Calculated properties

HfRe2 (space group P63/mmc) by DFT-r2SCAN => states at the Fermi level per eV per atom of its element (Hf 5d) 0.48, states at the Fermi level per eV per atom of its element (Re 5d) 0.68
B2 ScMg (space group Pm-3m) by DFT-r2SCAN => volume 23.3 Å³ per atom
Y4CuTe3 (space group Cmmm) by r2SCAN+rVV10 => net moment 0.05 μB per atom
LiIn3Sb2Te2 (space group P-4m2) by DFT (LDA) (remark: doubtful: it includes the strain energy of another functional's geometry) => energy of formation -0.32 eV per atom
Cs2SnCl4Br2 (space group I4/mmm) by DFT-PBEsol => lowest optical phonon at the zone centre (negative if imaginary) 33.26 cm⁻¹, mean electronic relative permittivity 3.176, long-wavelength refractive index (mean over directions) 1.782
Sr6Ca2N4Se (space group R3m), ε_biax = -0.8% in the (0001) plane by DFT-PBEsol => lowest optical phonon at the zone centre (negative if imaginary) 55.01 cm⁻¹
botallackite (Cu2(OH)3Cl), for T = 300 K by r2SCAN+rVV10 => median free path (heat carriers) 16 nm, median speed (heat carriers) 2.5 km/s, median lifetime (heat carriers) 6.4 ps
Ni5SiB (space group P4/mmm) by DFT-r2SCAN (remark: metallic, and in good metals electrons carry most of the heat) => bulk over shear modulus 2.49, longitudinal sound speed 6.85 km/s, transverse sound speed 3.50 km/s, mean sound speed 3.93 km/s, Debye temperature 544 K, minimum lattice thermal conductivity 1.7 W/(m K)
Zn2Al2S5 (space group P21), holes by HSE06 + spin-orbit coupling => Seebeck coefficient at 600 K (doping 1e+18 per cm³) 692 μV/K, Seebeck coefficient at 600 K (doping 1e+19 per cm³) 494 μV/K, Seebeck coefficient at 600 K (doping 1e+20 per cm³) 300 μV/K, Seebeck coefficient at 600 K (doping 1e+21 per cm³) 135 μV/K
Ni3Co (space group P63/mmc), ε_biax = +1.2% in the (0001) plane by DFT-HSE06 => computed band gap 0.00 eV
half-Heusler MgPtSb, ε_biax = +0.5% in the (110) plane by DFT-PBEsol (remark: without LO-TO splitting) => top optical phonon 240 cm⁻¹
L12 Ag3In, -1% uniaxial deformation along [111] by BEEF-vdW => density of states within about 0.2 eV of the Fermi level 0.323 states/eV per atom, mean Fermi velocity 11.75 10⁵ m/s
Sc4AuZnGa2 (space group R-3m) by DFT-r2SCAN => unscreened plasma energy of free electrons 3.35 eV, least unscreened plasma energy over polarisations 3.15 eV, lowest plasmon 13.50 eV, sunlight absorbed by an opaque piece 47 %, daylight through a 10 nm film 27 %, width of hyperbolic range 0.00 eV
La6CBi2 (space group Fm-3m) by r2SCAN+rVV10 => site moments (La) 0.12 μB
Y6NiPt (space group Pmc21) by DFT-r2SCAN => plasma frequency 1.44 eV, rms Fermi velocity 1.58 ×10⁵ m/s, resistivity times mean free path 41.4 ×10⁻¹⁶ Ω m², lowest plasma frequency 1.34 eV, highest plasma frequency 1.55 eV, resistivity times mean free path along best axis 35.3 ×10⁻¹⁶ Ω m²
TiPtCu4 (space group F-43m) by PBEsol+DMFT => largest lasting moment of a d shell in the paramagnet 0.124 μB, largest instantaneous moment of a d shell 1.643 μB, mass enhancement of the quasiparticles 1.055
FeBr2·4H2O (space group P21/c) by r2SCAN+U+rVV10 => mean phonon frequency (Fe) 176 cm-1, mean phonon frequency (O) 391 cm-1, mean phonon frequency (H) 1622 cm-1, mean phonon frequency (Br) 90 cm-1
MoB (space group I41/amd) by r2SCAN+SOC => volume 10.3 Å³ per atom [measured: volume = 10.23 Å³/atom (diffraction)]
Ca2NiRuSi2 (space group P-4m2) by DFT-r2SCAN => field gradient Vzz (Si) -1.37 ×10²¹ V/m², field gradient's asymmetry (Si) 0.63
Sr9In3O2 (space group P-3m1), (0001) surface, ending in In over 3 Sr by DFT-r2SCAN => work function 3.29 eV
Zr2NiAl (space group P-1) by DFT-r2SCAN => colour CIELAB (L*) 78, colour CIELAB (a*) 2, colour CIELAB (b*) 4, colour CIELAB (C*) 4
SrAg2Sb2 (space group I4/mmm) by r2SCAN+rVV10 => mean Bader basin volume (Sr) 21.0 Å³, mean Bader basin volume (Ag) 22.4 Å³, mean Bader basin volume (Sb) 32.3 Å³
Cm InGa3N4(010) [wurtzite (11-20)] grown on Fddd Ag2SO4(001) by r2SCAN+rVV10 => work of separation 1.25 J/m², shortest distance across 1.95 Å, interface dipole 0.18 eV
Si2Sb3 (space group C2/m) by r2SCAN+rVV10 => density 4.69 g/cm³, energy above competing phases 141 meV/atom, cohesive energy 3.46 eV/atom
Mn3PaSe6 (space group R3) by DFT-r2SCAN => magnetisation 0.68 T, spin polarisation at Fermi level 100 %
L10 MnPd (space group P4/mmm), +3% uniaxial strain along [001] by PET-OMat-S (machine-learned potential) (remark: doubtful: it relaxed to a cell whose proportions differ from the given one's by over 8%) => volume 15.2 Å³ per atom [measured: unstrained MnPd (P4/mmm): volume = 14.84 Å³/atom (diffraction)]
LiNi2Sn (space group Fm-3m) by DFT-r2SCAN => wavelength (dip in reflectance) 450 nm, reflectance (dip in reflectance) 36 %
Cs3SrPb2Cl9 (space group P-3m1) by r2SCAN shifted to the HSE06 gap + spin-orbit coupling => refractive index at long wavelengths 1.80, electronic permittivity 3.24, refractive index at 589 nm 1.86, birefringence at long wavelengths 0.002, birefringence at 589 nm 0.003, Abbe number 16
CdAl4Sb4S (space group R3m), neutral antimony vacancy, Wyckoff 3a, (x, y, z) = (0, 0, 0.95), Sb-rich chemical potentials by r2SCAN+rVV10 (remark: ends as Cd on Sb's site beside a vacancy of Cd) => unrelaxed formation energy 4.36 eV, change of net moment 1 μB
brannerite-type MgV2O6 (space group C2/m) by DFT-r2SCAN => volume 11.2 Å³ per atom [measured: volume = 11.28 Å³/atom (diffraction)]
Ti4Fe3Co2 (space group P-3m1) by DFT-r2SCAN => mean Bader basin volume (Ti) 10.1 Å³, mean Bader basin volume (Fe) 15.6 Å³, mean Bader basin volume (Co) 16.2 Å³
TiO2-II (space group Pbcn), native oxygen interstitial by DFT-HSE06 => transition level above valence band (+2/0) 1.35 eV, transition level below conduction band (+2/0) 2.84 eV, transition level above valence band (0/-2) 2.63 eV, transition level below conduction band (0/-2) 1.56 eV